Simulation summary

FrFeS2 (C2/c)
functional: r²SCAN+rVV10
energy separation to the next valence band of the same spin: 0.06 eV

Ge₂PPd₈ (C2/m)
functional: r²SCAN
elastic stiffness C11: 198 GPa
elastic stiffness C12: 140 GPa
elastic stiffness C13: 137 GPa
elastic stiffness C22: 244 GPa
elastic stiffness C23: 155 GPa
elastic stiffness C33: 216 GPa

Hf6PtIn2 (P-62m)
functional: r²SCAN
principal component of the electric field gradient at the indium site: 18.0 ×10²¹ V/m²
EFG asymmetry parameter η at the In site: 0.00
In NQCC (absolute value): 336 MHz
position of the highest-frequency peak in the indium NQR spectrum: 56.0 MHz

Ir₇In intermetallic (Fm3̄m)
functional: PET-MAD-S 1.6 (machine-learned potential)
atomic volume: 14.7 Å3/atom

YMg3Rh (P21/m), (001) surface
functional: r²SCAN
surface formation energy: 0.76 J/m2

BaMo₄O₁₆P₂ (I4̄2m), Moᵢ center
functional: r²SCAN with HSE06 band edges
remark: further charges may be stable
transition level ε(−1/+1) measured from the VBM: 1.67 eV
transition level ε(−1/+1) measured down from the CBM: 1.54 eV
transition level ε(−2/−1) measured from the VBM: 2.68 eV
transition level ε(−2/−1) measured down from the CBM: 0.53 eV

Pd₄CuAu₄ intermetallic (I4/mmm)
functional: r²SCAN
real part of the dielectric function at 633 nm: -8.4
imaginary relative permittivity (2nk) at 633 nm: 16

ZrFeAl₄ intermetallic (Cmme)
functional: r²SCAN
net spin moment: 0.00 μB/atom

thallium cerium bromide Tl₂CeBr₆ (R3̄)
functional: r²SCAN+rVV10
E above hull: 18 meV atom⁻¹
cohesive energy: 3.42 eV per atom
ρ: 5.56 g/cm^3
ΔHf (incl. SOC): -1.384 eV per atom

MnFeSn4 (I422)
functional: r²SCAN+rVV10
atomic volume: 19.7 Å3/atom

potassium scandium fluoride K₃ScF₆ (I4/m)
functional: HSE06
atomic volume: 17.7 Å3/atom

C15 Cr₂Ti, +1.2% [111] uniaxial strain
functional: PBEsol
strain energy: 1.245 meV atom⁻¹
axial stress under uniaxial loading (tensile positive): 2.700 GPa

CuAu3Te2 (R-3m)
functional: r²SCAN+rVV10
remark: has imaginary modes; without LO-TO splitting
highest phonon wavenumber at q = 0 (without LO–TO splitting): 211 cm⁻¹

lithium manganese chloride Li₅MnCl₈ (Cmmm)
functional: r²SCAN+U
net spin moment: 0.00 μB/atom

lead samarium indium bromide PbSmInBr₆ (P3̄1c)
functional: r²SCAN+rVV10 shifted to the HSE06 gap
long-wavelength index of refraction: 2.05
high-frequency dielectric constant ε∞: 4.21
RI at 589 nm: 2.15
zero-frequency electronic birefringence Δn(0): 0.043
Δn at 589 nm: 0.048
Abbe value: 14

wurtzite ZnS (P63mc)
functional: PBEsol+U
lowest q = 0 optical phonon frequency ν_opt (minus sign if imaginary): 74.70 cm⁻¹
average electronic part of the relative permittivity: 5.586
long-wavelength refractive index n∞ averaged over polarisation directions: 2.364
extraordinary minus ordinary refractive index: 0.025
measured: ZnS (wurtzite, P63mc): size of the birefringence = 0.02; ZnS (zincblende, F-43m): electronic permittivity = 5.15; ZnS (β, F-43m): refractive index = 2.4

Mn₂Fe₃Al₄ intermetallic (P3̄m1)
functional: r²SCAN
fraction of the positive contribution to thermal expansion canceled by modes with negative Grüneisen parameters at 300 K (r2SCAN): 5 %
direction-averaged CLTE at 300 K (full QHA with r2SCAN): 12.9 10⁻⁶/K
thermal expansion mismatch (r2SCAN mean αL at 300 K vs. 21 × 10⁻⁶/K): 8.8 10⁻⁶/K

Re-terminated ReB₂(0001) covered by Ag(111)
functional: r²SCAN+rVV10
work of separation (WoS): 2.82 J/m2
work of adhesion (capped at twice the metal surface energy): 2.48 J/m2
equilibrium wetting angle θeq: 0 °
interface spacing: 2.50 Å

potassium plutonium oxide K₅Pu₃O₁₂ (P6̄2m)
functional: HSE06
theoretical band gap: 0.00 eV

strontium scandium oxide Sr₃Sc₂O₆ (I4/mmm)
functional: r²SCAN
ΔHf: -3.37 eV per atom

CmMnSbO (P4/nmm)
functional: HSE06
theoretical Eg^dir: 1.33 eV

magnesium telluride (P4₂/mnm)
functional: r²SCAN
atomic volume: 35.2 Å3/atom
measured: MgTe (P63mc): volume = 33.00 Å³/atom (diffraction)

P₆Si₂Sr₅ (Pbam), evaluated at temperature T = 600 K
functional: r²SCAN+rVV10
median vg of heat-carrying phonons along the κ_max direction: 1.9 km/s
median τph (heat carriers, highest-κ direction): 2.8 ps

sodium copper iodide NaCuI₆ (P1̄)
functional: PBEsol
effective mass of electrons: 0.87 mₑ